DFT results

1. Zr3Cu2AuAl3 (space group P-62m): DFT-r2SCAN V/N 17.2 A^3/atom
2. ZnCoGeO4 (space group P4122, No. 91): r2SCAN+U V/N 10.4 A^3/atom
3. Li2TaBiO6 (space group R3, No. 146): DFT (LDA) V/N 10.8 A^3/atom
4. C4H8N2O2Se (space group P-1, No. 2), under biaxial strain of +1% in the (010) plane: r2SCAN+D3(BJ)-ATM V/N 9.8 A^3/atom
5. Pd2GaTe (space group P21/c, No. 14): DFT-r2SCAN V/N 19.0 A^3/atom
6. cubic TiAl3, under biaxial strain of +1% in the (001) plane: WC V/N 15.6 A^3/atom
7. YPdP (space group P63/mmc, No. 194): vdW-DF3-opt2 V/N 18.6 A^3/atom
8. In2AlGaSe4 (space group I-42m): PET-MAD-S 1.6 (machine-learned potential) V/N 26.2 A^3/atom
9. WGaCl6 (space group F-43m): DFT-r2SCAN V/N 28.1 A^3/atom
10. Tl2CrNpSe4 (space group P2/m, No. 10): r2SCAN+rVV10 V/N 26.6 A^3/atom
11. Ba2La14Al4O5Te2 (space group I4/mmm, No. 139): r2SCAN+rVV10 V/N 26.8 A^3/atom
12. Nb3Te2I4 (space group C2/m, No. 12): r2SCAN+D4 V/N 30.1 A^3/atom
13. ordered Al0.5Ga0.5BiO4 (space group Immm, No. 71): DFT-PBEsol V/N 11.6 A^3/atom
14. ZrIr2Ni (space group P4/mmm, No. 123): DFT-HSE06 V/N 14.5 A^3/atom
15. Sr2Cr2O7 (space group C2/m, No. 12): r2SCAN+U V/N 16.2 A^3/atom
16. ordered PbS0.25Se0.5Te0.25 (space group P4/mmm, No. 123), under biaxial strain of +1% in the (001) plane: AM05 V/N 30.0 A^3/atom
17. LiNd2RuO6 (space group P21/c, No. 14): DFT-r2SCAN V/N 12.0 A^3/atom
18. BiCuOS (space group P4/nmm, No. 129): DFT-r2SCAN V/N 16.1 A^3/atom
19. millerite (NiS) (space group R3m): revPBE V/N 14.2 A^3/atom [observed: volume 13.96 Å³/atom (diffraction)]
20. Zr4CoAl (space group P4/mcc, No. 124): DFT-r2SCAN V/N 19.8 A^3/atom
21. ordered Sn0.25Ge0.75I2 (space group R-3m, No. 166): r2SCAN+rVV10 V/N 37.1 A^3/atom
22. Zn6Ta3VO16 (space group Cm): DFT-HSE06 V/N 12.0 A^3/atom
23. SmCrO3 (space group Pnma): AM05 V/N 11.0 A^3/atom [observed: SmCrO3 (Pm-3m): volume 11.50 Å³/atom (diffraction)]
24. Ga2AlBP4 (space group P3m1, No. 156): GFN1-xTB (tight binding) V/N 19.6 A^3/atom
25. Mg8Au2Sn (space group Cm, No. 8): DFT-r2SCAN V/N 20.6 A^3/atom
26. C8H20N4P2S2 (space group P21/c, No. 14): r2SCAN+rVV10 V/N 10.1 A^3/atom
27. L21 FeCo2Ga: DFT-r2SCAN V/N 11.4 A^3/atom [observed: volume 11.80 Å³/atom (diffraction)]
28. Ag2TaV2Se6 (space group C2/m): DFT-r2SCAN V/N 21.4 A^3/atom
29. Rh3CoGa2 (space group P-3m1, No. 164): DFT-PBEsol V/N 13.1 A^3/atom
30. ordered Mg0.4Zn0.6O (space group Cm, No. 8): r2SCAN0 V/N 11.6 A^3/atom
31. Hg2PbSiAs4 (space group I-42m, No. 121): DFT-r2SCAN V/N 27.1 A^3/atom
32. ordered Sr0.5Ca0.5Bi2O4 (space group Cm, No. 8), under biaxial strain of -1.2% in the (100) plane: rVV10 V/N 17.7 A^3/atom